DFT results

cubic dirubidium sulfide (-1.6% biaxial strain in the (001) plane) was studied in MS2, where its average electron effective mass equals 0.37 m0.
Within PET-OMAD-S (machine-learned potential), Hf2Ge (space group I4/mcm, No. 140) (-1.2% biaxial strain in the (001) plane) is found to have an E_strain of 3.584 meV atom⁻¹ and an average in-plane normal stress (+ tensile, − compressive) of -2.549 GPa.
Within DFT (r2SCAN), LiPtH2 (space group I41/amd) is found to have a magnetic moment of 0.0 μ_B/atom.
rock-salt strontium monoxide (space group Fm-3m, No. 225) was studied in DFT (PBEsol), where its polycrystalline shear modulus in the Voigt-Reuss-Hill approximation equals 59.71 GPa, its VRH Young's modulus equals 147.9 GPa, its second-order elastic constant C11 equals 184.7 GPa, its second-order elastic constant C12 equals 48.96 GPa, its second-order elastic constant C44 equals 54.82 GPa and its isotropic Poisson ratio (VRH) equals 0.238. In the lab, it shows a shear modulus of 58.7 GPa, a Young's modulus of 143 GPa (cubic, polycrystal, 293 K, isotropic average from single-crystal data), a C11 of 172.6 GPa (single crystal, 200 K), a C12 of 46 GPa (rocksalt), a C44 of 55.6 GPa (298 K) and a Poisson's ratio of 0.235 (isotropic average of measured elastic constants).
sulvanite-type Cu3NbTe4 was studied in DFT (r2SCAN), where its optical permittivity ε_opt equals 9.43.
lithium cesium tungstate (space group R3, No. 146) was studied in DFT (PBE), where its magnetic moment equals 0.0 μ_B/atom.
Within DFT (PBE), HgCd2I6 (space group Cc, No. 9) is found to have a magnetic moment of 0.0 μ_B/atom.
Within r2SCAN+rVV10, Tl2CuBeCl6 (space group P-1, No. 2) is found to have a heat of formation of -1.3 eV per atom.
Within optB88-vdW, a sheet of C (space group R-3m) (1 layer) is found to have a cleaving energy of 0.4 J m⁻².
Within DFT (r2SCAN), ordered Hf0.5Ti0.5Sn0.5Si0.5O4 (space group I-4m2, No. 119) (at 8 GPa) is found to have a direction-averaged hole mass m_h (harmonic mean) of 1.450 m0.
Within HSE06+D3, CNI (space group R3m) is found to have a magnetic moment of 0.0 μ_B/atom.
Within DFT (r2SCAN), RbCu4Se3 (space group P4/mmm, No. 123) is found to have a density of 5.94 g/cc, a formation energy with respect to competing phases of 12 meV atom⁻¹, a cohesive energy (E_coh) of 3.44 eV per atom and a D(E_F) of 0.39 per eV per atom.
Within optB88-vdW, LiScAl6 (space group Fm-3m, No. 225) is found to have a heat of formation of -0.3 eV per atom.
The (10-10) surface of MoN (space group P63/mmc) (4.9 Å film) was studied in MACE-MPA-0 (machine-learned potential), where its γ_surf equals 1.6 J m⁻².
HgIn (space group P4/mmm, No. 123) was studied in DFT (PBE), where its density equals 9.78 g/cc, its formation energy with respect to competing phases equals -1 meV atom⁻¹, its cohesive energy (E_coh) equals 1.25 eV per atom and its D(E_F) equals 0.48 per eV per atom.
Within DFT (r2SCAN), Ga at the Zn position (GaZn) (site 5 of 5) in CdZn5S3Se3 (space group P3m1, No. 156) (5% Ga) is found to have a lattice parameter a of 3.959 Å, a c of 19.65 Å, an average distance from the impurity site to the 4 nearest atoms of 2.490 Å and a lattice volume change on a per-atom basis of 0.975 %.
Within DFT (PBEsol), BN (space group F-43m) (at 6 GPa) is found to have an isotropic Poisson ratio (VRH) of 0.131, a longitudinal wave velocity of the polycrystalline aggregate of 16.23 km/s, a transverse elastic wave velocity in the polycrystal of 10.58 km/s and a θ_D from elastic constants of 1923 K. Experimentally, BN (F-43m) at ambient pressure has a Debye temperature of 1860 K (calorimetric, T→0 limit from published cryogenic heat capacities). Experimentally, BN (cubic, F-43m) at ambient pressure has a Poisson's ratio of 0.12 (polycrystal, 298 K). Experimentally, BN (zinc blende, F-43m) at ambient pressure has a longitudinal speed of sound of 16000 m/s, or 16 km/s (orientational average, inelastic X-ray scattering) and a transverse speed of sound of 11200 m/s, or 11.2 km/s (orientational average, inelastic X-ray scattering).
Within DFT (r2SCAN), NiCoSe2 (space group P-4m2) is found to have a largest site-resolved magnetic moment of 2.18 Bohr magnetons, a J_s of 0.15 T and an absolute value of the spin polarization at E_F of 72 %.
Within PBEsol+DMFT at 600 K, paramagnetic, Al3CrO6 (space group R3, No. 146) (double counting: following, kelvin: 600) is found to have a largest PM-state long-lived site magnetic moment along one axis calculated with DMFT of 2.9 Bohr magnetons and a maximum root-mean-square z component of the instantaneous local moment in DMFT of 3.07 Bohr magnetons.
Within DFT (r2SCAN), TlAgF6 (space group P-1) is found to have a density of 6.51 g/cc, a formation energy with respect to competing phases of 36 meV atom⁻¹ and a cohesive energy (E_coh) of 2.83 eV per atom.
Within a learned potential, harmonic, on a structure that the potential relaxed and DFT didn't, CaRh6P4 (space group P-6m2, No. 187) is found to have a lowest Γ-point optical phonon frequency from a machine-learned potential (negative if imaginary) of 28 cm-1, a highest Γ-point phonon frequency without LO-TO splitting (machine-learning potential) of 411 cm-1, a MLIP-predicted frequency of the softest cell-doubling mode (negative for an unstable mode) of 34 cm-1, a frequency of the most unstable phonon mode with a machine-learned interatomic potential (negative, or 0 if all modes are stable) of 0 cm-1, a highest phonon wavenumber calculated with a machine-learning force field of 411 cm-1 and a ⟨ω_ph⟩ (ML potential) of 222 cm-1.
titanium orthosilicate (space group I-4m2, No. 119) (+1.2% uniaxial strain along [110]) was studied in hybrid DFT (HSE06), where its calculated E_g equals 3.6 eV.
Rb3AgBr4 (space group Pm-3m) was studied in DFT (PBEsol) (remark: doubtful: the cell and its end members may not have kept one structure), where its enthalpy of mixing ΔH_mix from the Fm-3m end members RbBr and AgBr equals 121.5 meV atom⁻¹.
Within r2SCAN+U, Li2ZnV3O8 (space group R3, No. 146) (remark: the magnetic order is undecided) is found to have a magnetic moment of 0.2 μ_B/atom.
fluorite-type CoSi2 (space group Fm-3m) (+1% biaxial strain in the (001) plane) was studied in SevenNet-l3i5 (machine-learned potential), where its lowest Γ-point phonon frequency excluding acoustic modes (imaginary reported as negative) equals 281.6 cm-1.
Within r2SCAN+U, Sr4Fe3HfO12 (space group R-3) is found to have a largest site-resolved magnetic moment of 3.37 Bohr magnetons, a J_s of 0.58 T and an energy advantage of parallel spin alignment over the best alternative arrangement of 26 meV per magnetic atom.
A free-standing 2D crystal of ZrSSe (two layers, turned 180°, Se over S) was studied in DFT (PBE) (remark: doubtful), where its ionization potential equals 5.6 eV.
lanthanum(III) fluoride (space group Pmmn, No. 59) was studied in hybrid DFT (HSE06), where its atomic volume equals 14 Å^3/atom. Measurements on LaF3 (P-3c1) find a volume of 13.74 Å³/atom (diffraction).
2H-SnS2 (space group P-3m1) (at 3 GPa) was studied in PBEsol+D3(BJ), where its atomic volume equals 20 Å^3/atom.
Within DFT (PBEsol), niccolite (nickel monoarsenide) (at 2 GPa) is found to have a volume change of -1.247 %.
ordered Hf0.5Zr0.5N (space group R3m, No. 160) was studied in PET-OMat-S (machine-learned potential), where its polycrystalline shear modulus in the Voigt-Reuss-Hill approximation equals 74.25 GPa, its VRH Young's modulus equals 195.8 GPa, its second-order elastic constant C11 equals 290.6 GPa, its second-order elastic constant C12 equals 129.1 GPa, its second-order elastic constant C13 equals 118.9 GPa and its second-order elastic constant C33 equals 301.0 GPa.
Within r2SCAN+rVV10, NaHgP (space group P63/mmc) is found to have a density of 6.31 g/cc, a formation energy with respect to competing phases of 71 meV atom⁻¹, a cohesive energy (E_coh) of 2.08 eV per atom and a D(E_F) of 0.02 per eV per atom.